{"compound": "ordered In0.5Al0.5Sb", "space_group": "P3m1", "system": "+3% biaxial strain in the (11-20) plane", "method": "mTASK", "theoretical bandgap [eV]": 0.78}
{"compound": "Al2Se5", "space_group": "C2/m", "system": "-1% uniaxial strain along [010]", "method": "optB88-vdW", "theoretical bandgap [eV]": 1.24}
{"compound": "ordered GeTe0.75Se0.25", "space_group": "R3m", "method": "HSE06 hybrid DFT", "theoretical bandgap [eV]": 0.75}
{"compound": "Y2Sc3Sb2", "space_group": "C2/m", "method": "r2SCAN+rVV10", "theoretical bandgap [eV]": 0.00}
{"compound": "GaGeF5", "space_group": "Immm", "method": "HSE06 hybrid DFT", "theoretical bandgap [eV]": 4.63}
{"compound": "Na2CO3", "space_group": "P6_3/mmc", "system": "-1.5% biaxial strain in the (0001) plane, other dimensions held", "method": "evGW@r2SCAN", "theoretical bandgap [eV]": 7.27}
{"compound": "CaPtGa", "space_group": "P-6m2", "method": "HISS", "theoretical bandgap [eV]": 0.00}
{"compound": "BiAlO3", "space_group": "R3c", "system": "on the lattice of BiFeO3", "method": "DFT (PBEsol)", "theoretical bandgap [eV]": 2.86}
{"compound": "InGeCrF6", "space_group": "P3", "method": "rVV10", "theoretical bandgap [eV]": 2.05}
{"compound": "Ag5Br4F", "space_group": "R3m", "method": "HSE06 hybrid DFT", "theoretical bandgap [eV]": 1.25}
{"compound": "Tb2MgGe2", "space_group": "P4/mbm", "method": "HSE06 hybrid DFT", "remark": "4f levels left out", "theoretical bandgap [eV]": 0.00}
{"compound": "IrAlS", "space_group": "Pmn2_1", "method": "TASK", "theoretical bandgap [eV]": 0.92}
{"compound": "ordered GeS0.25Se0.25Te0.5", "space_group": "R3m", "method": "HSE03", "theoretical bandgap [eV]": 0.44}
{"compound": "WMoIrAl", "space_group": "F-43m", "method": "DFT (PBEsol)", "theoretical bandgap [eV]": 0.00}
{"compound": "ZrTi2SSe5", "space_group": "P3m1", "method": "r2SCAN meta-GGA", "theoretical bandgap [eV]": 0.00}
{"compound": "GaUI4", "space_group": "C2/m", "method": "r2SCAN+rVV10", "theoretical bandgap [eV]": 0.72}
{"compound": "Hg5SSe4", "space_group": "R3m", "method": "HSE06 hybrid DFT", "theoretical bandgap [eV]": 0.00}
{"compound": "Mg3Pd", "space_group": "Cmcm", "method": "r2SCAN meta-GGA", "theoretical bandgap [eV]": 0.00}
{"compound": "InB2P2Sb", "space_group": "P3m1", "method": "PBEsol+SOC", "theoretical bandgap [eV]": 0.00}
{"compound": "Ti4CuNi", "space_group": "P4/mmm", "system": "at 2 GPa", "method": "HISS", "theoretical bandgap [eV]": 0.00}
{"compound": "CsSb2S4", "space_group": "P-1", "method": "r2SCAN+rVV10", "theoretical bandgap [eV]": 1.43, "measured": "optical gap = 2.05 eV (at an unstated temperature)"}
{"compound": "pyrochlore Y2Hf2O7", "space_group": "Fd-3m", "method": "HSE06 hybrid DFT", "theoretical bandgap [eV]": 4.81}
{"compound": "YLuPAsO8", "space_group": "I-4m2", "method": "r2SCAN meta-GGA", "theoretical bandgap [eV]": 5.15}
{"compound": "Ba2CaNbO6", "space_group": "C2/m", "system": "(010) slab, 5.9 Å film", "method": "DFT-LDA", "theoretical bandgap [eV]": 0.00}
{"compound": "zinc-blende BeS", "space_group": "F-43m", "system": "-0.75% biaxial strain in the (110) plane", "method": "WC", "theoretical bandgap [eV]": 2.88, "measured": "unstrained BeS (F-43m): band gap = 5.5 eV"}
{"compound": "Fe7Sb10O18Br8", "space_group": "P-1", "method": "HSE06 hybrid DFT", "theoretical bandgap [eV]": 2.66}
{"compound": "LiNbO3", "space_group": "Pnma", "method": "HSE06 hybrid DFT", "theoretical bandgap [eV]": 3.93, "measured": "LiNbO3 (R3c): band gap = 4.0 eV (approximate value)"}
{"compound": "4H-SiC", "method": "GW (G₀W₀@r2SCAN)", "theoretical bandgap [eV]": 3.31, "measured": "band gap = 3.23 eV (4H, indirect)"}
{"compound": "InAs0.756Sb0.244", "space_group": "F-43m", "system": "random alloy", "method": "HSE06 hybrid DFT", "theoretical bandgap [eV]": 0.30}
{"compound": "Sn2CuIn2", "space_group": "C2/m", "method": "DFT-LDA", "theoretical bandgap [eV]": 0.00}
{"compound": "C2H9N4S4P", "space_group": "Cc", "method": "HISS", "theoretical bandgap [eV]": 4.44}
{"compound": "Na2LiCuF6", "space_group": "P2_1/c", "method": "HSE06 hybrid DFT", "theoretical bandgap [eV]": 4.18}